Reported measurements

Measurements on NiI2 (R-3m, hexagonal axes, Z = 3, single crystal, single-crystal X-ray diffraction) yield a unit cell volume of 266 Å³.

Measurements on CoSb3 (skutterudite (CoAs3 type), Im-3, Z = 8, synchrotron powder XRD) yield a unit cell volume of 738 Å³.

Measurements on H7C5SN3 (P21/c, Z = 4, 153 K, diffraction) yield a unit cell volume of 649 Å³.

Measurements on Sr2MgSi2O7 (P-421m, Z = 2, powder X-ray diffraction) yield a unit cell volume of 331 Å³.